Calculated properties

PBEsol predicts that InAlPSb (R3m) has a lowest optical phonon frequency at Γ (imaginary shown as negative) of 32.90 cm⁻¹.
SevenNet-l3i5 (machine-learned potential) gives Sn3Si2 (Imm2) (+1% uniaxial strain along [010]) a lowest optical phonon frequency at Γ (imaginary shown as negative) of 34.53 cm⁻¹.
r2SCAN+rVV10 predicts that a (0 1 1)-oriented surface of Pr6RuBr10 (No. 2) (Br termination above Br (out of PrBr), Br, Pr, Pr (out of PrBr) and PrBr) has a γ_surf of 0.21 J/m².
r2SCAN predicts that the Mössbauer signal from 121Sb nuclei in lithium tetrafluoroantimonate(III) (No. 198) has a δ_IS (Sb, rel. to InSb) of -6.73 mm/s, a Sb Mössbauer quadrupole coupling constant e²qQ of 15.84 mm/s, a zz component of the Sb electric-field-gradient tensor in its principal axis system of -36.1 ×10²¹ V/m² and a Sb-site field-gradient asymmetry parameter of 0.00.
r2SCAN+rVV10 predicts that C14H12O8S4 (No. 2) has an effective mass of electrons of 3.60 m_e.
r2SCAN shifted to the HSE06 gap predicts that Mg2Sn3O8 (No. 186) has a direct absorption edge (α = 1 μm⁻¹) of 4.15 eV, a calculated absorption onset energy minus bandgap of 0.19 eV, a direct absorption edge (α = 10 μm⁻¹) of 5.36 eV, a direct optical absorption coefficient α at λ = 589 nm of 0.00 per μm and an ideal solar cell efficiency η (thickness L = 0.5 μm, direct absorption) of 0.0 %.
PBEsol gives ScMnPt2 (No. 123) (-3.6% biaxial strain in the (001) plane, other dimensions held) an average in-plane stress (tensile positive) of -16.86 GPa.
r2SCAN+rVV10 predicts that HgC12N6H8Cl2 (P-1) has a stiffness coefficient c11 of 35.4 GPa, a stiffness coefficient c12 of 12.9 GPa, a stiffness coefficient c13 of 12.1 GPa, a stiffness coefficient c22 of 15.4 GPa, a stiffness coefficient c23 of 10.4 GPa and a stiffness coefficient c33 of 19.2 GPa.
vdW-DF-C09 gives VZnCd2 (P4/mmm) (remark: doubtful: it includes the strain energy of another functional's geometry) an enthalpy of formation of 0.13 eV atom⁻¹.
r2SCAN predicts that Hf3TaMn3Fe5 (No. 156) has a zz component of the Ta electric-field-gradient tensor in its principal axis system of -0.78 ×10²¹ V/m², a Ta-site field-gradient asymmetry parameter of 0.00, a Ta quadrupolar coupling constant C_Q (absolute value) of 60.2 MHz, a highest ν_NQR(Ta) of 12.9 MHz, a zz component of the Mn electric-field-gradient tensor in its principal axis system of -2.42 ×10²¹ V/m² and a Mn-site field-gradient asymmetry parameter of 0.01.
r2SCAN predicts that Nb2Ru6B (No. 225) has an enthalpy of formation of -0.32 eV atom⁻¹.
r2SCAN predicts that Y5Mg4 (No. 193) has a volume of 29.0 A^3/atom.
r2SCAN predicts that a nearest-neighbor C_Al–Si_Al pair in α-aluminum(III) oxide (No. 167) has a (3+/2+) charge transition level above the VBM of -0.54 eV, a (2+/+) charge transition level above the VBM of 3.46 eV, a (+/0) charge transition level above the VBM of 3.96 eV and a (0/−) charge transition level above the VBM of 4.70 eV.
PBEsol predicts that Ti3Ir (Immm) (remark: without LO-TO splitting) has a maximum zone-center phonon frequency (no LO-TO splitting) of 301 cm⁻¹.
r2SCAN predicts that Mg8Pd (No. 139) has a bare intraband plasma frequency ħω_p of 5.95 eV, a lowest principal unscreened plasma frequency of 5.78 eV, a first (lowest) plasmon energy of 10.91 eV, a −ε′/ε″ (633 nm) of 1.6, a solar absorptance of an opaque sample of 19 % and a fraction of daylight transmitted by a 10-nm-thick film of 20 %.
r2SCAN predicts that Zr4FePt (No. 97) has a Fermi-level density of states of 0.99 per eV per atom.
r2SCAN gives Ca2PtGa3 (No. 8) (remark: metallic, and in good metals electrons carry most of the heat) a Pugh ratio (K/G) of 1.86, a compressional wave velocity of 4.21 km s⁻¹, a shear wave velocity of 2.36 km s⁻¹, a Debye velocity of 2.62 km s⁻¹, a Debye temperature θ_D of 285 K and a minimum lattice thermal conductivity of 0.66 W/m-K.
r2SCAN gives Ta2O5 (C2/m) (at 600 K) a median mean free path (MFP) of heat-conducting phonons of 6.3 nm, a median heat-carrier speed of 4.1 km s⁻¹ and a median lifetime of heat-carrying phonons of 1.6 ps.
HSE06 gives hafnium(IV) oxide (No. 60) a calculated minimum direct band gap of 6.47 eV. In experiments on HfO2 (monoclinic, P21/c), the smallest direct gap is 5.61 eV (powder, 300 K, diffuse reflectance).
PBEsol on HSE06 bands+SOC gives ZnAl2GeN4 (I-42m) an isotropic average of the electron mobility at T = 300 K of 904.8 cm2/V·s, an ab-plane electron mobility μ_e at T = 300 K of 967.6 cm2/V·s, an electron mobility parallel to c at 300 K of 779.2 cm2/V·s, a one-third of the trace of the hole mobility tensor at 300 K of 46.30 cm2/V·s, a hole mobility in the ab plane at 300 K of 49.53 cm2/V·s and a mobility of holes in the c direction at 300 K of 39.82 cm2/V·s.
r2SCAN predicts that infinite-layer NdNiO2 (remark: 4f moments left out) has a highest magnetic moment on any atom of 0.98 Bohr magnetons, a μ_0M_s of 0.00 T, an absolute DOS spin polarization at E_F of 0.00 % and a magnetic energy difference ΔE = E_other − E_FM (lowest-energy other order) of -65 meV per magnetic atom.
r2SCAN+rVV10 gives an Ir(001) coating on MgCO3(10−14) (calcite type) (remark: this method failed a lab check: a work of adhesion's change between two substrates) a reversible work per unit area to separate the interface into two free surfaces of 0.800 J/m², a work of adhesion (lesser of the work of separation and twice the metal surface energy) of 0.801 J/m² and a contact angle (CA) of 141 °.
vdW-DF-C09 gives dinickel orthosilicate (No. 227) a maximum atom-resolved spin moment of 1.550 Bohr magnetons. As measured, Ni2SiO4 (Pnma) has an ordered moment of 2.03 μB (for Ni, 2 K, neutron powder diffraction).
r2SCAN+rVV10 predicts that Ba2YS3 (No. 12) has a shear modulus of 35.7 GPa, a Young's modulus of 89.6 GPa, a Poisson ratio of 0.26, a calculated density of 4.59 g/cc, a modulus of hydrostatic compression of 61.2 GPa and a universal anisotropy of 1.2.
HSE06 gives a random mixed crystal of Cu2HgGe0.867Sn0.133S4 (No. 121) a calculated electronic band gap of 1.03 eV.
r2SCAN predicts that Mg7TiH16 (No. 225) has a bulk modulus of 68 GPa.
MS-PBEl gives ordered Mg0.5Cd0.5Sc (No. 225) a density of states within about 0.2 eV of the Fermi energy of 0.981 states/eV per atom and an average Fermi velocity of 2.546 10⁵ m/s.
r2SCAN gives ScTi2Ni3 (P4/mmm) a stiffness coefficient c11 of 213 GPa, a stiffness coefficient c12 of 126 GPa, a stiffness coefficient c13 of 94.1 GPa, a stiffness coefficient c33 of 252 GPa, a stiffness coefficient c44 of 43.0 GPa and a stiffness coefficient c66 of 60.4 GPa.
HSE06 gives VFe2Co (No. 123) a calculated electronic band gap of 0.00 eV.
r2SCAN+rVV10 gives Ca4MgSe5 (R-3m) an E_above_hull of 14 meV/atom, a cohesive energy E_c of 4.57 eV atom⁻¹ and a calculated density of 3.91 g/cc.
r2SCAN+rVV10 predicts that C9H12Cl2NO4P (No. 2) has an electron density-of-states effective mass of 5.3 m_e, an effective density of states at the conduction band edge at 300 K of 3.1e+20 cm⁻³, an energy separation between the two lowest conduction bands of 0.39 eV, a hole effective mass m_h* of 17 m_e, a density of states effective mass of holes of 12 m_e and an effective DOS N_v (T = 300 K) of 1e+21 cm⁻³.
optB88-vdW gives Ni2CuAuSn8 (No. 123) (1 + 1 superlattice) (remark: doubtful: it includes the strain energy of another functional's geometry) an enthalpy of formation of 0.04 eV atom⁻¹.